Calculated properties

Crystal & Space group & System & Method & Result & measured \\
\hline
Heusler LuCu2In & Fm-3m & - & PET-OMAD-S (machine-learned potential) & Hill-averaged shear modulus GH 36.72 GPa; VRH Young's modulus 97.57 GPa; second-order elastic constant C11 126.9 GPa; second-order elastic constant C12 78.74 GPa; second-order elastic constant C44 48.76 GPa; Poisson's ratio (Voigt–Reuss–Hill average) 0.328 & - \\
cubic YAg2Al & Fm-3m, #225 & - & PET-OMAD-S (machine-learned potential) & Hill-averaged shear modulus GH 16.58 GPa; VRH Young's modulus 46.75 GPa; second-order elastic constant C11 103.5 GPa; second-order elastic constant C12 78.11 GPa; second-order elastic constant C44 19.84 GPa; Poisson's ratio (Voigt–Reuss–Hill average) 0.410 & - \\
tetragonal PtS & - & at 7.5 GPa & PBEsol & Hill-averaged shear modulus GH 28.04 GPa; VRH Young's modulus 80.02 GPa; second-order elastic constant C11 243.1 GPa; second-order elastic constant C12 92.48 GPa; second-order elastic constant C13 182.5 GPa & - \\
rhombohedral As3P & R-3m, #166 & - & r2SCAN+D3(BJ) & Hill-averaged shear modulus GH 31.07 GPa; VRH Young's modulus 75.65 GPa; second-order elastic constant C11 141.1 GPa; second-order elastic constant C12 46.89 GPa; second-order elastic constant C13 34.15 GPa; second-order elastic constant C33 29.48 GPa & - \\
trigonal TaTiMo & P3m1, #156 & - & EAM (force field) & Hill-averaged shear modulus GH 70.40 GPa; VRH Young's modulus 185.6 GPa; second-order elastic constant C11 276.9 GPa; second-order elastic constant C12 117.5 GPa; second-order elastic constant C13 108.4 GPa; second-order elastic constant C33 309.6 GPa & - \\
hexagonal-diamond Ge & - & at 1.5 GPa & PBEsol & Hill-averaged shear modulus GH 47.64 GPa; VRH Young's modulus 117.6 GPa; second-order elastic constant C11 142.8 GPa; second-order elastic constant C12 43.51 GPa; second-order elastic constant C13 30.89 GPa; second-order elastic constant C33 166.4 GPa & Ge (Fd-3m) at ambient pressure: shear modulus 54.6 GPa, Young's modulus 132 GPa \\
InGa2Se2S & Cm & - & PET-OMAD-S+D3(BJ) (machine-learned potential) & Hill-averaged shear modulus GH 20.57 GPa; VRH Young's modulus 51.99 GPa; Poisson's ratio (Voigt–Reuss–Hill average) 0.264 & - \\
B1 PbS & - & - & LDA & Hill-averaged shear modulus GH 34.89 GPa; VRH Young's modulus 88.81 GPa; second-order elastic constant C11 163.4 GPa; second-order elastic constant C12 15.95 GPa; second-order elastic constant C44 20.03 GPa; Poisson's ratio (Voigt–Reuss–Hill average) 0.273 & shear modulus 32.6 GPa (galena, 293 K), Young's modulus 83.3 GPa (galena, isotropic mean value for mineral), C11 127 GPa (galena, single crystal, 298 K), C12 29.8 GPa (300 K), C44 23 GPa (300 K), Poisson's ratio 0.27 (polycrystal) \\
orthorhombic CuGaSSe & Pmm2, #25 & - & PBEsol & Hill-averaged shear modulus GH 32.89 GPa; VRH Young's modulus 86.57 GPa; Poisson's ratio (Voigt–Reuss–Hill average) 0.316; isotropic aggregate VP 4.888 km s⁻¹; transverse elastic wave velocity in the polycrystal 2.536 km s⁻¹ & - \\
monoclinic TaWMo2 & P2/m, #10 & - & EAM (force field) & Hill-averaged shear modulus GH 115.2 GPa; VRH Young's modulus 301.1 GPa; Poisson's ratio (Voigt–Reuss–Hill average) 0.308; isotropic aggregate VP 5.394 km s⁻¹; transverse elastic wave velocity in the polycrystal 2.843 km s⁻¹; Debye temperature from elastic constants 373.9 K & - \\
rhombohedral ScGaPAs & R3m, #160 & at the lattice parameters of InGaPAs & LDA & Hill-averaged shear modulus GH 8.33 GPa; VRH Young's modulus 24.08 GPa; second-order elastic constant C11 99.82 GPa; second-order elastic constant C12 54.90 GPa; second-order elastic constant C13 58.36 GPa & - \\
tetragonal PdO & - & - & PBEsol & Hill-averaged shear modulus GH 34.68 GPa; VRH Young's modulus 97.79 GPa; second-order elastic constant C11 235.2 GPa; second-order elastic constant C12 108.4 GPa; second-order elastic constant C13 170.4 GPa; second-order elastic constant C33 343.8 GPa & - \\